Computed values

La₂O₅C in C2/c, monoclinic
functional: r²SCAN
ω_max: 1568 cm⁻¹
phonon band center: 434 cm⁻¹
T_D derived from the average phonon frequency: 832 K
largest phonon band gap: 330 cm⁻¹
zero-point energy (ZPE): 80.7 meV atom⁻¹
c_v at 298 K: 0.389 kJ/(kg K)

intermetallic CsGa₃ in I-4m2, tetragonal
functional: r²SCAN
ω_max: 250 cm⁻¹
highest zone-center longitudinal optical phonon frequency: 250 cm⁻¹
phonon band center: 118 cm⁻¹
T_D derived from the average phonon frequency: 226 K
largest phonon band gap: 16 cm⁻¹
zero-point energy (ZPE): 21.9 meV atom⁻¹

PbMnS₂O₈ in P4₃2₁2, tetragonal
functional: r²SCAN+U
ω_max: 1216 cm⁻¹
highest zone-center longitudinal optical phonon frequency: 1216 cm⁻¹
phonon band center: 462 cm⁻¹
T_D derived from the average phonon frequency: 885 K
largest phonon band gap: 325 cm⁻¹
zero-point energy (ZPE): 85.8 meV atom⁻¹

cerium bromide (CeBr₃) in P6₃/m, hexagonal
functional: r²SCAN+U
ω_max: 174 cm⁻¹
highest zone-center longitudinal optical phonon frequency: 174 cm⁻¹
phonon band center: 105 cm⁻¹
T_D derived from the average phonon frequency: 202 K
largest phonon band gap: 0 cm⁻¹
zero-point energy (ZPE): 19.6 meV atom⁻¹

BaSc(PO4)2 in P-3m1
functional: r²SCAN
remark: has imaginary modes; may be too low, without LO-TO splitting
ω_max: 1091 cm⁻¹

Sr₂NO₆H₃ in P-62m, hexagonal
functional: r²SCAN
ω_max: 3802 cm⁻¹
phonon band center: 701 cm⁻¹
T_D derived from the average phonon frequency: 1345 K
largest phonon band gap: 2332 cm⁻¹
zero-point energy (ZPE): 130.4 meV atom⁻¹
c_v at 298 K: 0.684 kJ/(kg K)

silver manganese fluoride (Ag₆MnF₁₂) in R-3, rhombohedral
functional: r²SCAN+U
remark: may be too low, without LO-TO splitting
ω_max: 575 cm⁻¹

TaSr₅N₄F₂ in Amm2, orthorhombic
functional: r²SCAN
remark: has imaginary modes; may be too low, without LO-TO splitting
ω_max: 794 cm⁻¹

Ca2SnO4 in Pbam
functional: r²SCAN
ω_max: 654 cm⁻¹
highest zone-center longitudinal optical phonon frequency: 654 cm⁻¹
phonon band center: 333 cm⁻¹
T_D derived from the average phonon frequency: 640 K
largest phonon band gap: 0 cm⁻¹
zero-point energy (ZPE): 62.0 meV atom⁻¹

La2Si3O9 in P63/m
functional: r²SCAN
ω_max: 1088 cm⁻¹
highest zone-center longitudinal optical phonon frequency: 1088 cm⁻¹
phonon band center: 455 cm⁻¹
T_D derived from the average phonon frequency: 874 K
largest phonon band gap: 117 cm⁻¹
zero-point energy (ZPE): 84.7 meV atom⁻¹

MnSO₃ in R-3, rhombohedral
functional: r²SCAN+U
ω_max: 986 cm⁻¹
highest zone-center longitudinal optical phonon frequency: 986 cm⁻¹
phonon band center: 404 cm⁻¹
T_D derived from the average phonon frequency: 775 K
largest phonon band gap: 206 cm⁻¹
zero-point energy (ZPE): 75.1 meV atom⁻¹

alpha-MnF₄
functional: r²SCAN+U
ω_max: 783 cm⁻¹
highest zone-center longitudinal optical phonon frequency: 783 cm⁻¹
phonon band center: 347 cm⁻¹
T_D derived from the average phonon frequency: 665 K
largest phonon band gap: 104 cm⁻¹
zero-point energy (ZPE): 64.5 meV atom⁻¹

MgBa₂Si₂O₇ in P-42₁m, tetragonal
functional: r²SCAN
ω_max: 1054 cm⁻¹
highest zone-center longitudinal optical phonon frequency: 1054 cm⁻¹
phonon band center: 416 cm⁻¹
T_D derived from the average phonon frequency: 798 K
largest phonon band gap: 172 cm⁻¹
zero-point energy (ZPE): 77.4 meV atom⁻¹

AgPO3 in P21/c
functional: r²SCAN
ω_max: 1255 cm⁻¹
highest zone-center longitudinal optical phonon frequency: 1253 cm⁻¹
phonon band center: 444 cm⁻¹
T_D derived from the average phonon frequency: 852 K
largest phonon band gap: 113 cm⁻¹
zero-point energy (ZPE): 82.6 meV atom⁻¹

rock-salt CaTe in Fm-3m
functional: r²SCAN+rVV10
ω_max: 226 cm⁻¹
highest zone-center longitudinal optical phonon frequency: 225 cm⁻¹
phonon band center: 126 cm⁻¹
T_D derived from the average phonon frequency: 243 K
largest phonon band gap: 28 cm⁻¹
zero-point energy (ZPE): 23.5 meV atom⁻¹

intermetallic Sc₂CuAl₃ in R-3m, rhombohedral
functional: r²SCAN
ω_max: 450 cm⁻¹
phonon band center: 220 cm⁻¹
T_D derived from the average phonon frequency: 423 K
largest phonon band gap: 0 cm⁻¹
zero-point energy (ZPE): 41.0 meV atom⁻¹
c_v at 298 K: 0.576 kJ/(kg K)

bismuth cobalt oxide (Bi₃CoO₇) in Ama2, orthorhombic
functional: r²SCAN+U
ω_max: 606 cm⁻¹
phonon band center: 306 cm⁻¹
T_D derived from the average phonon frequency: 586 K
largest phonon band gap: 0 cm⁻¹
zero-point energy (ZPE): 56.8 meV atom⁻¹
c_v at 298 K: 0.279 kJ/(kg K)

zinc indium aluminum sulfide (ZnInAlS₄) in I-4, tetragonal
functional: r²SCAN
ω_max: 475 cm⁻¹
highest zone-center longitudinal optical phonon frequency: 475 cm⁻¹
phonon band center: 234 cm⁻¹
T_D derived from the average phonon frequency: 449 K
largest phonon band gap: 46 cm⁻¹
zero-point energy (ZPE): 43.5 meV atom⁻¹

beta-CdC₂O₄
functional: r²SCAN
ω_max: 1741 cm⁻¹
highest zone-center longitudinal optical phonon frequency: 1741 cm⁻¹
phonon band center: 588 cm⁻¹
T_D derived from the average phonon frequency: 1128 K
largest phonon band gap: 421 cm⁻¹
zero-point energy (ZPE): 109.4 meV atom⁻¹

rubidium magnesium scandium bromide (RbMgScBr₆) in P-31c, trigonal
functional: r²SCAN+rVV10
ω_max: 321 cm⁻¹
highest zone-center longitudinal optical phonon frequency: 321 cm⁻¹
phonon band center: 122 cm⁻¹
T_D derived from the average phonon frequency: 233 K
largest phonon band gap: 22 cm⁻¹
zero-point energy (ZPE): 22.6 meV atom⁻¹

CdI2-type SnSe₂
functional: r²SCAN+rVV10
ω_max: 260 cm⁻¹
highest zone-center longitudinal optical phonon frequency: 259 cm⁻¹
phonon band center: 138 cm⁻¹
T_D derived from the average phonon frequency: 265 K
largest phonon band gap: 0 cm⁻¹
zero-point energy (ZPE): 25.7 meV atom⁻¹
experimental value: Debye temperature 180 K (1T, CdI2-type, powder, calorimetric, low-temperature heat capacity)

beryllium nitride (Be₃N₂) in Ia-3, cubic
functional: r²SCAN
ω_max: 1070 cm⁻¹
highest zone-center longitudinal optical phonon frequency: 1070 cm⁻¹
phonon band center: 635 cm⁻¹
T_D derived from the average phonon frequency: 1218 K
largest phonon band gap: 28 cm⁻¹
zero-point energy (ZPE): 118.1 meV atom⁻¹

MgZn3F8 in Cm
functional: r²SCAN
ω_max: 656 cm⁻¹
highest zone-center longitudinal optical phonon frequency: 656 cm⁻¹
phonon band center: 265 cm⁻¹
T_D derived from the average phonon frequency: 508 K
largest phonon band gap: 51 cm⁻¹
zero-point energy (ZPE): 49.3 meV atom⁻¹

iron vanadium oxide (FeVO₄) in Cmcm, orthorhombic
functional: r²SCAN+U
ω_max: 1000 cm⁻¹
highest zone-center longitudinal optical phonon frequency: 998 cm⁻¹
phonon band center: 402 cm⁻¹
T_D derived from the average phonon frequency: 770 K
largest phonon band gap: 127 cm⁻¹
zero-point energy (ZPE): 74.7 meV atom⁻¹